First-principles data

MnBC5O5Cl2 (space group Fdd2) was studied in DFT-HSE06, where its calculated Eg (direct) equals 4.96 eV and its calculated E_gap with SO coupling equals 4.95 eV.
L12 CrPt3 (space group Pm-3m) (+0.75% biaxial strain in the (001) plane) was studied in DFT (LDA), where its DOS near EF (about ±0.2 eV) equals 1.167 states/eV per atom, its avg. Fermi velocity vF equals 3.006 10⁵ m/s, its spin polarisation near the Fermi level equals 59.11 %, its largest single-site spin moment (m_max) equals 2.667 μB, its strain energy Es equals 1.909 meV atom⁻¹ and its direction-averaged in-plane stress σip (positive for tension) equals 2.728 GPa. Experiment gives unstrained CrPt3 (Pm-3m) an ordered moment of 2.88 μB (for Cr, polarized neutron diffraction).
Within PBE0, half-Heusler TiCoSn is found to have a volume of 18 Å^3/atom. Experiment gives TiCoSn (F-43m) a volume of 18.08 Å³/atom (diffraction).
Co1 Cr4 O8 Zn1 (space group F-43m) was studied in r²SCAN+U and HSE06, where its highest polar LO phonon frequency equals 716 cm⁻¹.
Within DFT-r2SCAN, Bi1 La5 Ru2(001) (space group I4/mcm) is found to have an E_surf of 0.7 J/m².
Au2 Mg1 Mn1 (space group P4/mmm) was studied in DFT-r2SCAN, where its mean imaginary dielectric constant ε₂ due to interband transitions at wavelengths of 800 to 2500 nm equals 30.
P21/m Nb2Se3(10-1) on Pbca HfO2(001) was studied in r²SCAN+rVV10 with HSE06 band edges (remark: this method failed a lab check: a barrier's change between two metals on one substrate), where its electron injection barrier equals 1.81 eV and its hole injection barrier equals 4.20 eV.
Within DFT-r2SCAN, Ba2 Cu3 O6 (space group Fmmm) is found to have a DOS at the Fermi level of 0.57 per eV per atom.